First-principles data

AlB2-type YB2, at a pressure of 12 GPa by r2SCAN => volume per atom 11.4 A^3/atom; vs experiment: YB2 (P6/mmm) at ambient pressure: volume = 12.12 Å³/atom (diffraction)